Calculated properties

ZrTaCN in #123; SCAN; average DOS within approximately ±0.2 eV of the Fermi level 0.315 states/eV per atom; average Fermi velocity 9.123 10⁵ m/s
α-titanium in #194; LDA; average DOS within approximately ±0.2 eV of the Fermi level 1.064 states/eV per atom; average Fermi velocity 2.735 10⁵ m/s
cobalt ditelluride (CoTe2), 2D sheet, bilayer, parallel stacking, Te over Te; rev-vdW-DF2; average DOS within approximately ±0.2 eV of the Fermi level 0.617 states/eV per atom
α-elemental gallium, uniaxial strain ε = -1% along [100]; revPBE+D3(BJ); average DOS within approximately ±0.2 eV of the Fermi level 0.186 states/eV per atom; average Fermi velocity 8.037 10⁵ m/s; tension-positive uniaxial stress -0.287 GPa
hexagonal close-packed technetium; LDA; average DOS within approximately ±0.2 eV of the Fermi level 1.003 states/eV per atom; average Fermi velocity 5.458 10⁵ m/s
Nb2Zr2CN in #99, keeping the Nb2W2CN lattice; PBE; average DOS within approximately ±0.2 eV of the Fermi level 0.715 states/eV per atom
rock-salt HfN in Fm-3m; r2SCAN; average DOS within approximately ±0.2 eV of the Fermi level 0.298 states/eV per atom; average Fermi velocity 11.13 10⁵ m/s; isotropically averaged Drude plasma energy 9.306 eV; product of resistivity and electron mean free path, averaged over directions 6.620 10⁻¹⁶ Ω m²; vs experiment: HfN (Fm-3m): plasma energy 7.3 eV (film, 295 K, Drude-Lorentz fit to published optical spectra)
Ni-Ga compound Ni2Ga3 in #164; PBEsol; average DOS within approximately ±0.2 eV of the Fermi level 0.280 states/eV per atom; isotropically averaged Drude plasma energy 5.502 eV; Drude ħω_p (ab-plane component) 5.906 eV; unscreened plasma frequency along c 4.588 eV; product of resistivity and electron mean free path, averaged over directions 12.76 10⁻¹⁶ Ω m²; basal-plane ρλ 11.21 10⁻¹⁶ Ω m²
B2 TiRu, +1% (001) biaxial strain; PBEsol; average DOS within approximately ±0.2 eV of the Fermi level 0.268 states/eV per atom; average Fermi velocity 6.504 10⁵ m/s; isotropically averaged Drude plasma energy 4.873 eV; Drude ħω_p (ab-plane component) 4.857 eV; unscreened plasma frequency along c 4.906 eV; product of resistivity and electron mean free path, averaged over directions 14.87 10⁻¹⁶ Ω m²
Au-In-Sn compound AuInSn in #166, (11-20) surface, slab thickness = 4.7 Å; PBE (remark: doubtful); average DOS within approximately ±0.2 eV of the Fermi level 0.489 states/eV per atom
C54-titanium disilicide, uniaxial strain ε = -1.5% along [010]; r2SCAN; average DOS within approximately ±0.2 eV of the Fermi level 0.336 states/eV per atom; isotropically averaged Drude plasma energy 5.399 eV; product of resistivity and electron mean free path, averaged over directions 11.96 10⁻¹⁶ Ω m²; vs experiment: unstrained TiSi2 (Fddd): plasma energy 4.2 eV (optical)
Pd-Ni compound PdNi3 in #47; r2SCAN; average DOS within approximately ±0.2 eV of the Fermi level 1.193 states/eV per atom; spin polarization near EF -77.93 %; largest local spin magnetic moment μ_spin 0.896 μB